Calculated properties

MACE-MPA-0 (machine-learned potential) gives Au4RbKCs2Se4 (Imm2) (uniaxial strain ∥ [100]: -2%) (remark: doubtful: it relaxed to a cell whose proportions differ from the given one's by over 8%) a volume of 37.4 Å³/atom.

PBEsol gives Ni2Pt3Co2 (I4mm) (uniaxial strain ∥ [110]: +1.2%) a volume of 12.6 Å³/atom.

PET-OMat-S (machine-learned potential) predicts that MoCs2F5 (P4/mmm) ((001) in-plane biaxial strain of +1.5%) (remark: not the ground state) has a volume of 25.3 Å³/atom.

PBEsol predicts that HgAg2GeTe4 (I-42m) has a volume of 31.3 Å³/atom.

PET-OMAD-S+D3(BJ) (machine-learned potential) gives C22H18N2O2S4 (P21/c) (under an applied pressure of 2 GPa) (remark: doubtful: it relaxed to a cell whose proportions differ from the given one's by over 8%) a volume of 9.2 Å³/atom. In the lab, C22H18N2O2S4 (P21/c) at ambient pressure shows a volume of 11.51 Å³/atom (298 K, diffraction).

HSE12 gives InSr2 (P-62m) a volume of 40.8 Å³/atom.

r2SCAN+rVV10 gives CdClI (C2/m) a volume of 30.5 Å³/atom.

vdW-DF-cx gives CdO (Pm-3m) (at 6 GPa) a volume of 11.6 Å³/atom. Experiment gives CdO (Fm-3m) at ambient pressure a volume of 12.94 Å³/atom (diffraction).

r²SCAN predicts that InPtSr2O6 (Fm-3m) has a volume of 13.3 Å³/atom.

PBEsol predicts that Pt8Mg (I4/mmm) has a volume of 15.0 Å³/atom.

rVV10 gives TaMo2S5Se (P3m1) a volume of 19.3 Å³/atom.

r2SCAN+U predicts that a random alloy of CaV0.5Cr1.5O4 (P21/c) has a volume of 10.3 Å³/atom.

r²SCAN gives MnCaAs2 (P4/nmm) a volume of 21.0 Å³/atom.

PBEsol predicts that PdPt5 (C2/m) (at 2.5 GPa) has a volume of 14.8 Å³/atom.

PBEsol gives layered perovskite strontium pyroniobate (Cmc21) a volume of 13.7 Å³/atom. As measured, it has a volume of 13.58 Å³/atom (diffraction).

r²SCAN predicts that SnSrBaO4 (Cmcm) has a volume of 15.7 Å³/atom.

PET-OMAD-S (machine-learned potential) gives β-gallium oxide (C2/m) a volume of 10.6 Å³/atom. Measurements on it find a volume of 10.44 Å³/atom (273 K, diffraction).

PBEsol predicts that BaCoS2O8 (R-3) has a volume of 12.4 Å³/atom.

PET-OMAD-S (machine-learned potential) gives GaIn2S (Cmcm) a volume of 22.1 Å³/atom.

r²SCAN gives ScLu2Ba4NaH6O6 (P4nc) a volume of 15.7 Å³/atom.

r²SCAN gives Cd2MgS2Se (Imm2) a volume of 25.6 Å³/atom.

PBEsol gives Al2PtNi2Ca (Cmmm) a volume of 15.5 Å³/atom.

r2SCAN+rVV10+SOC predicts that ordered CdSe0.5Te0.5 (P3m1) has a volume of 31.4 Å³/atom.

r²SCAN gives IrRhNi (I4mm) a volume of 12.9 Å³/atom.

r²SCAN predicts that thallium triborate (C2/c) has a volume of 10.9 Å³/atom. When TlB3O5 (P212121) is measured, the volume is 12.18 Å³/atom (diffraction).

r²SCAN predicts that RhFe4Zr5 (P4/mmm) has a volume of 16.9 Å³/atom.

r2SCAN+rVV10 gives WRu2O7 (Cmmm) a volume of 12.7 Å³/atom.

r²SCAN predicts that Zr6Sn2O (P4/mnc) has a volume of 20.1 Å³/atom.

r2SCAN+U gives OsCuBaO5 (C2/c) a volume of 13.7 Å³/atom.

r²SCAN predicts that Mg5CaS6 (C2/m) has a volume of 18.5 Å³/atom.

r²SCAN gives PtHf4Si5 (C2/m) a volume of 16.2 Å³/atom.

HSEsol predicts that chalcopyrite copper gallium diselenide has a volume of 21.4 Å³/atom. As measured, CuGaSe2 (I-42d) has a volume of 21.76 Å³/atom (293 K, diffraction).